Compound	Space group	Case	experimental value	Method	Remark	Result
SnPt8	I4/mmm, No. 139	-	-	r²SCAN	-	lattice parameter a 8.421 Å; unit cell dimension c 3.996 Å; density ρ 19.68 g/cc; ⟨d_NN⟩ 2.804 Å; minimum distance from Sn to its nearest neighbors 2.808 Å; longest center-to-vertex distance in the Sn coordination polyhedron 2.814 Å
Hf3Ba4O10	I4/mmm, No. 139	-	-	HSE	-	lattice parameter a 4.156 Å; unit cell dimension c 30.04 Å; density ρ 7.967 g/cc; ⟨d_NN⟩ 2.243 Å; minimum distance from O to its nearest neighbors 2.063 Å; longest center-to-vertex distance in the O coordination polyhedron 2.105 Å
Heusler SnMnNi2	-	-	a = 6.059 Å (D0_3)	BLYP	-	lattice parameter a 6.163 Å
Lu7CsS11	Cmce, No. 64	-	a = 15.228, b = 13.357, c = 18.777 Å (293 K, diffraction, on the paper's own axes)	HSE	-	lattice parameter a 15.384 Å; b lattice parameter 13.424 Å; unit cell dimension c 18.865 Å
tellurium disulfide	C2, No. 5	+1.2% biaxial strain in the (100) plane	-	r2SCAN+D3(BJ)	doubtful: two programs disagree under rev-vdW-DF2	lattice parameter a 7.773 Å; b lattice parameter 4.234 Å
Zn2Cd4Se5Te	P3m1, No. 156	at 0.5 GPa	-	r²SCAN	-	lattice parameter a 4.247 Å; unit cell dimension c 21.14 Å; density ρ 5.546 g/cc; ⟨d_NN⟩ 2.587 Å; minimum distance from Se to its nearest neighbors 2.456 Å; longest center-to-vertex distance in the Se coordination polyhedron 2.647 Å
indium(I) bromide	Cmcm, No. 63	-	a = 4.46, b = 12.39, c = 4.73 Å (diffraction, on the paper's own axes)	GGA-PBE	-	lattice parameter a 4.622 Å; b lattice parameter 12.648 Å; unit cell dimension c 4.674 Å
AgAlTe2	I-42d	-	a = 6.309, c = 11.85 Å (chalcopyrite, 298 K)	revPBE+D3	-	lattice parameter a 6.310 Å; unit cell dimension c 11.866 Å
CoFe5Mn2	I4/mmm, No. 139	Al_Co, 1 in 4	-	r²SCAN	-	lattice parameter a 5.845 Å; unit cell dimension c 5.782 Å; doped-site bond distance d_avg, averaged over the 8 nearest neighbours 2.628 Å; change in average atomic volume 0.468 %
Ti3B4	C2/m, No. 12	Au_Ti (7-fold site), 1 in 15	-	r²SCAN	-	lattice parameter a 4.455 Å; b lattice parameter 13.73 Å; unit cell dimension c 3.035 Å; doped-site bond distance d_avg, averaged over the 7 nearest neighbours 2.450 Å; change in average atomic volume 0.261 %
tin diselenide	R-3m, No. 166	at 1.5 GPa	SnSe2 (trigonal, P-3m1) at ambient pressure: density 6.01 g/cm³	r2SCAN+rVV10	-	lattice parameter a 3.800 Å; unit cell dimension c 18.34 Å; density ρ 6.010 g/cc; ⟨d_NN⟩ 2.699 Å; minimum distance from Se to its nearest neighbors 2.699 Å; longest center-to-vertex distance in the Se coordination polyhedron 2.699 Å
Ir2EuSi2	I4/mmm, No. 139	-	a = 4.066, c = 10.022 Å (10 K, synchrotron powder diffraction)	HSE	-	lattice parameter a 4.094 Å; unit cell dimension c 10.275 Å
P8S9	R-3m	-	-	r2SCAN+D3(BJ)	-	lattice parameter a 3.406 Å; unit cell dimension c 92.35 Å; density ρ 2.879 g/cc; ⟨d_NN⟩ 2.380 Å
In4NAs3	P3m1	at 1.5 GPa	-	r²SCAN	-	lattice parameter a 4.094 Å; unit cell dimension c 13.50 Å; density ρ 5.915 g/cc; ⟨d_NN⟩ 2.445 Å; minimum distance from In to its nearest neighbors 2.157 Å; longest center-to-vertex distance in the In coordination polyhedron 2.629 Å
pyrite-type osmium diselenide	-	-	a = 5.94 Å (C2 (pyrite type), diffraction)	OFR2	-	lattice parameter a 5.952 Å
Sn2Pb2MgS5	R3m, No. 160	-	-	r²SCAN	-	lattice parameter a 4.061 Å; unit cell dimension c 50.48 Å; density ρ 5.780 g/cc; ⟨d_NN⟩ 2.848 Å